1. cubic BaF2 [Fm-3m], +3% uniaxial strain along [110]: MS2 calculated band gap 7.11 eV; vs experiment: unstrained BaF2 (Fm-3m): band gap 10.5 eV
2. La2MnVO6 [P21/c]: HSE06 calculated least direct gap 2.11 eV, density 6.41 g/cm³
3. LuHfIrZn [P4/nmm]: r²SCAN net moment 0.00 μB/atom
4. Y₂AsTe₃ [P4̄m2, tetragonal]: r²SCAN+rVV10 density 6.59 g/cm³, energy above competing phases 10 meV/atom, cohesive energy 4.60 eV/atom, states at Fermi level 0.13 per eV per atom
5. AlB2-type MgB₂ [P6/mmm, hexagonal]: PBEsol density 2.684 g/cm³, mean distance to the nearest neighbour 2.009 Å, lattice constant a 3.066 Å, lattice constant c 3.489 Å, mean distance from the Mg site to its 12 nearest neighbours 2.485 Å; vs experiment: density 2.55 g/cm³ (AlB2 type, theoretical density), a = 3.084, c = 3.525 Å (polycrystal, X-ray diffraction)
6. LiGaSnS₄ [I4̄, tetragonal]: HSEsol energy of formation -0.83 eV/atom
7. Ta₂TiC₃ [Immm, orthorhombic]: LDA calculated band gap 0.00 eV
8. Y3Pt5Al6 [Immm]: r²SCAN net moment 0.00 μB/atom